RhIrPt₆ (space group C2/m) | DFT (r2SCAN) | volume per atom: 15.0 Å³ per atom
CaZn₁₅Be₁₆Te₃₂ (space group I4̄m2) | HSEsol | volume per atom: 25.2 Å³ per atom
MgZr₅P₆ (space group C2/m) | DFT (r2SCAN) | volume per atom: 18.6 Å³ per atom
LiSr₂CuAs₂ (space group P6̄m2) | DFT (r2SCAN) | volume per atom: 22.9 Å³ per atom
LuInSb2O8 (space group Cm) | DFT (PBEsol) | volume per atom: 14.5 Å³ per atom
AlB₂N₃ (space group P3m1), under an applied pressure of 2.5 GPa | PET-OMat-S (machine-learned potential) | volume per atom: 7.4 Å³ per atom
Cr2B (space group I4/mcm) | PET-OMat-S (machine-learned potential) | volume per atom: 9.4 Å³ per atom [measured: volume = 9.67 Å³/atom (diffraction)]
K₆NbP₄ (space group P6₃mc) | r2SCAN+rVV10 | volume per atom: 32.1 Å³ per atom